Calculated properties

When tetragonal Cs2NaPtH5 in P4/mmm is calculated with r2SCAN+rVV10, the volume per atom is 18.4 A^3/atom.
We ran PET-OMAD-S (machine-learned potential) on A15 Nb3Si and found that its volume per atom is 16.2 A^3/atom. When Nb3Si (Pm-3m) is measured, the volume is 18.79 Å³/atom (diffraction).
When rhombohedral GaBAsSb in R3m (+2.4% biaxial strain parallel to (0001)) is calculated with DFT-PBEsol, the volume per atom is 21.1 A^3/atom.
We ran DFT-r2SCAN on orthorhombic SrMgIn2O5 in Cmcm and found that its volume per atom is 12.6 A^3/atom.
We ran DFT-PBE on wurtzite AgBr and found that its volume per atom is 31.5 A^3/atom. As measured, AgBr (Fm-3m) has a volume of 24.04 Å³/atom (diffraction).
We ran MACE-MPA-0 (machine-learned potential) on LiMg6AlO8 in P4/mmm and found that its volume per atom is 9.4 A^3/atom.
We ran r2SCAN+rVV10 on orthorhombic Na2FeSe2 in Ibam and found that its volume per atom is 22.6 A^3/atom.
We ran r2SCAN+rVV10 on tetragonal NaGa5Ge in P4/nmm and found that its volume per atom is 19.1 A^3/atom.
When triclinic Li2MoNF5 in P1 is calculated with DFT-r2SCAN, the volume per atom is 12.8 A^3/atom.
When Sr3SnSe2S2 in Fmm2 is calculated with DFT-HSE06, the volume per atom is 28.8 A^3/atom.
We ran DFT-r2SCAN on wurtzite BeS and found that its volume per atom is 14.4 A^3/atom.
We ran r2SCAN+rVV10 on orthorhombic Li2La2Ge3 in Cmcm and found that its volume per atom is 21.5 A^3/atom. Experimentally, it has a volume of 21.55 Å³/atom (200 K, diffraction).
When shandite-type Ni3Sn2S2 in R-3m (+0.75% biaxial strain in the (0001) plane) is calculated with DFT-PBEsol, the volume per atom is 16.0 A^3/atom. Experiment gives unstrained Ni3Sn2S2 (R-3m) a volume of 16.25 Å³/atom (diffraction).
We ran DFT-PBEsol on LiNb2In2 in I4/mmm and found that its volume per atom is 18.8 A^3/atom.
When Sc3Ru2C3 in Cmcm is calculated with DFT-r2SCAN, the volume per atom is 12.8 A^3/atom.
When triclinic Bi2Te5O13 in P-1 is calculated with r2SCAN+rVV10, the volume per atom is 15.7 A^3/atom.